DFT results

Compound, Space group, Case, Theory, Remark, Result, lab value
Ta2TiMoP4, Pmm2, -, MACE-MPA-0 (machine-learned potential), -, volume per atom 14.9 A^3/atom, -
La2ZrO5, Pnma, -, r²SCAN, -, formation enthalpy -3.74 eV per atom, -
AgCuGa, P-6m2, -, GGA-PBEsol, -, average DOS within approximately ±0.2 eV of the Fermi level 0.271 states/eV per atom; Fermi velocity averaged over the Fermi surface 9.534 10⁵ m/s; arithmetic mean of the Voigt and Reuss shear moduli 38.45 GPa; modulus of elasticity (Hill average) 104.1 GPa; elastic constant C11 199.8 GPa; elastic constant C12 105.9 GPa, -
MnIr3, P63/mmc, -, TM, not the ground state, total magnetic moment per atom 0.49 μB/atom, -
C22H16Cd3N30S6, P-1, -, r2SCAN+rVV10, -, electron effective mass in a direction tilted 5 degrees from the a axis 4.0 m_0; effective electron mass along a direction 5° from [010] 22 m_0, -
C14H8N2, P21, -, PET-MAD-S 1.6+D3(BJ) (machine-learned potential), -, volume per atom 10.4 A^3/atom, "volume 10.79 Å³/atom (173 K, diffraction)"
Ba2SrS3, Immm, positive charge carriers (holes), HSE06 + SOC, -, largest ratio of power factor to scattering time at room temperature 26 ×10¹⁰ W/(m K² s); largest ratio of power factor to scattering time at 600 K 66 ×10¹⁰ W/(m K² s); largest ratio of power factor to scattering time at 900 K 92 ×10¹⁰ W/(m K² s), -
Nb2KrF12, C2/m, -, r2SCAN+rVV10, -, calculated minimum direct band gap 3.89 eV, -
WC-type ZrS, P-6m2, -2% biaxial strain in the (10-10) plane, DFT-LDA, -, lowest zone-center optical phonon frequency (negative if imaginary) 343.1 cm^-1, -
BaCuO2(O2), P-1, -, r2SCAN and HSE06, -, static dielectric constant κ 9.1, -
PtAsP, P213, positive charge carriers (holes), r2SCAN + SOC, "The undoped crystal's own electrons and holes change the coefficient by 10 μV/K or more up to 10¹⁸ per cm³ at 900 K, and the second set's often at heavier doping and lower temperature too. Those values hang on the gap, and on giving electrons and holes the same relaxation time. r2SCAN usually makes a gap too narrow. HSE06 gives these bands a gap of 1.10 eV", "S (300 K, doping 1e+18 cm⁻³) 503 uV/K; S (300 K, doping 1e+19 cm⁻³) 310 uV/K; S (300 K, doping 1e+20 cm⁻³) 147 uV/K; S (300 K, doping 1e+21 cm⁻³) 41 uV/K", -
fergusonite LaNbO4, C2/c, Mg on La's site, r2SCAN with HSE06 band edges, -, (3+/2+) defect level above the top of the valence band 0.45 eV; (3+/2+) defect level below the bottom of the conduction band 4.92 eV, -